Compound; Space group; Case; expt.; Functional; Atomic volume [Å3/atom]
ZrSc2B6; No. 166; -; -; PET-OMAD-S (machine-learned potential); 9.9
CaIn2; No. 194; -; -; r²SCAN+rVV10; 26.6
marcasite-type RuP2; Pnnm; -; volume = 14.42 Å³/atom (diffraction); r2SCAN meta-GGA; 14.6
MgZn6O7; Imm2; +2% biaxial strain in the (001) plane; -; MACE-MPA-0 (machine-learned potential); 12.5
LiTiVO5; Aem2; -; -; r2SCAN meta-GGA; 12.0
CsCl-type PdCu; -; ε_biax = -1.2% in the (001) plane; unstrained PdCu (Pm-3m): volume = 13.34 Å³/atom (diffraction); SevenNet-0 (machine-learned potential); 13.8
Ba3SnO; No. 74; -; Ba3SnO (Pm-3m): volume = 32.34 Å³/atom (diffraction); r²SCAN+rVV10; 32.1
LaOS; No. 64; -; volume = 19.43 Å³/atom (diffraction); r²SCAN+rVV10; 19.3
SrN2; I4/mmm; -; -; r²SCAN+rVV10; 14.9
CdHgZnS3; P3m1; -; -; PET-OMat-S (machine-learned potential); 24.4
TlScS2; P63/mmc; -; -; r²SCAN+rVV10; 23.1
SrRu2As2; No. 139; -; -; HSEsol; 18.7
Mg2NiH4; No. 44; -; Mg2NiH4 (C2/m): volume = 9.81 Å³/atom (diffraction); r2SCAN meta-GGA; 9.3
BaLaFeO4; No. 107; -; -; r2SCAN meta-GGA; 14.8
zinc-blende CdSe; -; -; CdSe (P63mc): volume = 28.05 Å³/atom (diffraction); DFT (PBEsol); 28.2
low quartz (SiO2); -; -; volume = 12.56 Å³/atom (diffraction); DFT (PBEsol); 12.9
Cs2NaI; No. 166; -; -; DFT (PBE); 71.1
W2IrPt; No. 25; -; -; DFT (PBEsol); 14.9
Ca2NiAs; Amm2; -; -; r2SCAN meta-GGA; 23.0
SiP2; No. 111; -; SiP2 (Pa-3): volume = 15.28 Å³/atom (diffraction); r²SCAN+rVV10; 18.2
Ru3IrO8; No. 10; -; -; PET-OMat-S (machine-learned potential); 10.7
B2NAs; No. 115; -; -; DFT-LDA; 9.3
LaCu2; No. 191; uniaxial strain ε = +2.4% along [0001]; unstrained LaCu2 (P6/mmm): volume = 20.81 Å³/atom (diffraction); r2SCAN meta-GGA; 20.8
HgBe2P2; No. 164; -; -; r2SCAN meta-GGA; 15.6